Experimental results

Researchers measured Pr2Ru2O7 (Fd-3m, 88 atoms per cell, powder, 300 K, time-of-flight neutron diffraction) and found that its cell volume V is 1115 Å³, or 12.67 Å³ per atom.

When C10H9N2O2 (P-1, Z = 2, 296 K, diffraction) is measured, the cell volume V is 438.1 Å³, or 9.52 Å³ per atom.

Researchers measured FeAl2O4 (spinel, Fd-3m, 56 atoms per cell) and found that its cell volume V is 541.7 Å³, or 9.67 Å³ per atom.

When ZnPo (sphalerite, F-43m, 8 atoms per cell, 298 K) is measured, the cell volume V is 251.1 Å³, or 31.39 Å³ per atom.

When C5H12NO2 (C2/m, 80 atoms per cell, 298 K, diffraction) is measured, the cell volume V is 732 Å³, or 9.15 Å³ per atom.

Researchers measured MnLu2Se4 (spinel, Fd-3m, 56 atoms per cell) and found that its cell volume V is 1482 Å³, or 26.46 Å³ per atom.

Researchers measured NiSbSe (P213, 12 atoms per cell, diffraction) and found that its cell volume V is 225.5 Å³, or 18.79 Å³ per atom.

Researchers measured FeGe (cubic FeSi-type, P213, 8 atoms per cell) and found that its cell volume V is 103.1 Å³, or 12.89 Å³ per atom.

When SrPd5 (Cu5Ca type, P6/mmm, Z = 1, X-ray diffraction) is measured, the cell volume V is 112 Å³, or 18.66 Å³ per atom.

Researchers measured Li3As (Na3As type, P63/mmc, Z = 2) and found that its cell volume V is 130.3 Å³, or 16.29 Å³ per atom.

Researchers measured DyH2 (Fm-3m, 12 atoms per cell) and found that its cell volume V is 140.7 Å³, or 11.72 Å³ per atom.

When Li7Sn2 (Cmmm, 36 atoms per cell, diffraction) is measured, the cell volume V is 642.4 Å³, or 17.84 Å³ per atom.